formula  symmetry  system  method  remark  result  experiment
Cu2ZnSnSe3S  P1  lithium substituting for zinc (Li_Zn)  r2SCAN with HSE06 band edges  -  E(0/-1) - E_VBM 0.03 eV; E_CBM - E(0/-1) 0.87 eV  -
SnTe2S6  C2/m  -  r2SCAN+rVV10  -  occupation n_3p per S atom 4.5; mean energy of the filled sulfur 3p states measured from the valence band edge -2.74 eV  -
Ca3Ga4  Immm  -  DFT (r2SCAN)  -  rigidity modulus 21 GPa; Young modulus 54 GPa  -
Mg3Al2S6  R3  -  hybrid DFT (HSE06)  -  computed E_gap 4.13 eV  -
Gd[B(OH)4](SO4)·2H2O  P21/m  -  r2SCAN+rVV10  -  magnetization 0.43 T  -
HgTaSe2  P-6m2  -  r2SCAN+rVV10  -  site magnetic moment (max.) 0.36 μ_B; magnetization 0.00 T; absolute value of the spin polarization at EF 0.00 %; magnetic energy difference ΔE = E_other − EFM (lowest-energy other order) -27 meV per magnetic atom  -
t-HfO2(100) covered by tetragonal MgF2(100), lattice match 2  -  -  r2SCAN+rVV10  -  work of separation per unit area 1.01 J m-2; shortest film–substrate distance 1.92 angstrom; interface dipole (ID) 0.983 eV  -
ScCu2Zn  P63/mmc  -  DFT (r2SCAN)  -  rigidity modulus 40.9 GPa; Young modulus 109 GPa; Poisson ratio 0.33; mass density 6.55 g/cm^3; incompressibility K 110 GPa; elastic anisotropy index Aᵁ 0.20  -
Fm-3m Pt(111) on Pnma ScAlO3(100)  -  -  r2SCAN+rVV10  -  shortest film–substrate distance 2.05 angstrom; interface dipole (ID) 1.25 eV  -
a-Si-Al-Zr-O (cation ratio Si:Al:Zr = 52:25:23)  -  -  r2SCAN+rVV10  a learned potential made the glass  mean Born charge of Al 2.79 e; mean Born charge of O -1.84 e; mean Born charge of Si 3.33 e; mean Born charge of Zr 4.42 e  -
Rh4Cu  I4/mmm  -  DFT (r2SCAN)  -  electronic density of states near the Fermi level (within about 0.4 eV) 1.268 states/eV per atom  -
HfCr2N  Cmmm  -  DFT-PBEsol  -  electronic density of states near the Fermi level (within about 0.2 eV) 0.986 states/eV per atom; avg. Fermi velocity vF 2.169 10⁵ m/s  -
AuCu3-type LaPd3  -  -  r2SCAN0  -  average volume per atom 18.4 Å3/atom  volume 18.98 Å³/atom (diffraction)
InB4O7  Pmn21  300 K  DFT (r2SCAN)  -  phononic part of the thermal conductivity for heat flow along the crystallographic a axis 3.6 W/(m·K); κL,b 8.3 W/(m·K); lattice part of the thermal conductivity along c 7.4 W/(m·K)  -
AuZn2AlTe4  I-42m  -  HISS  -  average electron effective mass 0.12 mₑ  -
ZnBeI4  I222  -  r2SCAN+rVV10  -  average Bader volume per Zn atom 15.4 Å3; average Bader volume per Be atom 2.7 Å3; average Bader volume per I atom 49.5 Å3  -